First-principles data

Task: estimate the hybrid DFT (HSE06) result for Pt substituting for Pd in SrPd₂GeP (I4mm) (substituted fraction x = 1/10).
Answer: substitution energy 0.0 eV

Q: What does r²SCAN with HSE06 band edges give for interstitial H in BaSbO(BO3) (Pnma)?
A: The transition level above valence band (+1/-1) is 3.21 eV and the transition level below conduction band (+1/-1) is 1.63 eV.

Task: estimate the r²SCAN+U result for RbMnCl₂F (P4/mmm).
Answer: energy above hull 14 meV/atom and density 3.42 g/cm³

Q: What does r²SCAN shifted to the HSE06 gap give for Ba₃Pb₂ThO₉ (P-3m1)?
A: The theoretical onset above band gap is 0.75 eV, the onset of direct absorption at 10 per μm is 3.36 eV, the direct absorption at 589 nm is 0.019 per μm and the efficiency of an ideal solar cell 0.5 μm thick by direct absorption is 7.0 %.

Task: estimate the r²SCAN+rVV10 result for Cu₃(PO₄)₂ (P-1).
Answer: volume 11 Å³/atom
In the lab, it shows a volume of 10.82 Å³/atom (diffraction).

Q: What does DFT (r2SCAN) give for the 119Sn Mössbauer effect in Ca₃CoIn₃Sn₂ (P-62m)?
A: The isomer shift against CaSnO3 or SnO2 (Sn) is 2.07 mm/s, the quadrupole splitting (Sn) is -0.31 mm/s, the field gradient Vzz (Sn) is 3.76 ×10²¹ V/m² and the field gradient's asymmetry (Sn) is 0.02.

Task: estimate the hybrid DFT (HSE06) result for Ti5Re2Mo (Pmm2).
Answer: density of states within about 0.4 eV of the Fermi level 0.811 states/eV per atom and energy of mixing from Ti5Mo3 and Ti5Re3 in the Pmm2 structure -22.28 meV/atom

Q: What does DFT (r2SCAN) give for a (110) slab of Tm₂NiSn₆ (Cmmm) (top layer Sn, then Ni and, on the other side, top layer Sn, then Tm)?
A: The mean surface energy is 0.88 J/m² and the mean tensile surface stress averaged over directions is 1.4 N/m.

Task: estimate the PET-OMat-S (machine-learned potential) result for a neutral vacant Sc site in ScRu₂P₂ (I4/mmm) (25-atom supercell, referenced to the pure elements).
Answer: formation energy 2.9 eV

Q: What does HSE06+SOC give for CB electrons in CsS₃ (P-1)?
A: The Seebeck coefficient at 900 K (doping 1e+18 per cm³) is -705 μV/K, the Seebeck coefficient at 900 K (doping 1e+19 per cm³) is -507 μV/K, the Seebeck coefficient at 900 K (doping 1e+20 per cm³) is -310 μV/K and the Seebeck coefficient at 900 K (doping 1e+21 per cm³) is -132 μV/K.

Task: estimate the r²SCAN+rVV10 result for the cubic InAs (110)/cubic TiPtGe (110) interface, fit 2.
Answer: work of separation 1.91 J/m², shortest distance across 2.56 Å and interface dipole 0.0308 eV

Q: What does DFT (r2SCAN) give for K₃TlLa₂O₆ (C2/m)?
A: The volume is 18 Å³/atom.

Task: estimate the DFT (r2SCAN) result for K₃VO₂(SO₄)₂ (P2₁) (remark: without LO-TO splitting).
Answer: highest zone-center phonon frequency 1274 cm-1

Q: What does DFT (r2SCAN) give for Sc₃Au₂Zn₇ (R-3m)?
A: The permittivity at 633 nm (ε1) is -5.2 and the permittivity at 633 nm (ε2) is 9.0.

Task: estimate the r²SCAN+U result for MnAlO₃ (P-1) (600 K).
Answer: cubic forces at classical thermal displacements percent of harmonic 18, four phonon percent of heat carrying phonons scattering 8 and tunnelling percent of conductivity 10

Q: What does r²SCAN+SOC give for free holes in ErSeI (Pmmn)?
A: The Seebeck coefficient at 900 K (doping 1e+18 per cm³) is 684 μV/K, the Seebeck coefficient at 900 K (doping 1e+19 per cm³) is 487 μV/K, the Seebeck coefficient at 900 K (doping 1e+20 per cm³) is 298 μV/K and the Seebeck coefficient at 900 K (doping 1e+21 per cm³) is 132 μV/K.